Simulation summary

crystal; space group; case; functional; result
orthorhombic calcium hafnate; Pnma, No. 62; ion: Mn2+; a hybrid's calculation of manganese's light (HSE06 ΔSCF on r²SCAN+U's structure, scaled to measurement); Mn²⁺ photoluminescence (PL) energy 1.87 eV
Ga4Rh2Y3; C2/m, No. 12; -; r2SCAN; "unscreened free-carrier plasma energy ħω_p 3.81 eV; unscreened plasma energy (minimum over polarisation directions) 2.79 eV; lowest plasmon excitation energy 14.32 eV; Q_LSP (−ε′/ε″) at 633 nm 0.33; solar absorptivity of the opaque material 39 %; visible light transmission (VLT) through a 10 nm film 30 %"